Simulation summary

We ran r2SCAN + SOC on α-sodium metathioantimonite and found that its carrier concentration n = p in the undoped material at 600 K is 7.8e+14 cm⁻³ and its carrier concentration n = p in the undoped material at 900 K is 6.7e+16 cm⁻³.
We ran r2SCAN on the (010) face of intermetallic MnNi₅ (Cmmm) (top layer 2 Ni, then MnNi) and found that its vertical relaxation of surface nickel (negative towards the centre of the slab) is -0.05 Å.
When intermetallic LaRuZn₄ (Cmmm) is calculated with r2SCAN, the formation enthalpy is -0.21 eV per atom.
When titanium platinum phosphide (TiPt₅P) (P4/mmm) is calculated with HSE06, the average volume per atom is 15.0 Å³/atom.
We ran r2SCAN on Sc₈SeSi₃Te₄ (R3̄m) and found that its minimum scandium–silicon bond distance d_min is 2.69 Å, its minimum scandium–selenium bond distance d_min is 2.78 Å and its minimum scandium–tellurium bond distance d_min is 2.93 Å.
Experiment gives LuPO4 (I41/amd) a longitudinal speed of sound of 6.396 km/s (single crystal, Hill average of earlier measured single-crystal elastic constants), a transverse speed of sound of 3.35 km/s (as a Hill average, from the elastic constants), a mean speed of sound of 3.748 km/s (single crystal, Hill average of earlier measured single-crystal elastic constants) and a Debye temperature of 495 K (as a Hill average, from the elastic constants). When xenotime-type lutetium(III) phosphate is calculated with r2SCAN, the B/G ratio is 2.15, the longitudinal sound velocity v_L is 6.36 km s⁻¹, the transverse acoustic velocity is 3.41 km s⁻¹, the Debye sound velocity v_D is 3.80 km s⁻¹, the Θ_D is 502 K and the minimum lattice thermal conductivity κ_min is 1.4 W m⁻¹ K⁻¹.
We ran r2SCAN+rVV10 on C₉H₁₁ClN₂O (P1̄) and found that its second-order elastic constant C44 is 8.7 GPa, its second-order elastic constant C55 is 2.2 GPa, its second-order elastic constant C66 is 2.7 GPa, its second-order elastic constant C14 is -0.3 GPa, its second-order elastic constant C15 is 1.0 GPa and its second-order elastic constant C16 is 0.2 GPa.
When GeN₂SnTi₆ (Amm2) (superlattice with a 1 + 1 repeat) is calculated with SevenNet-0 (machine-learned potential), the Debye characteristic temperature from elastic data is 407.0 K.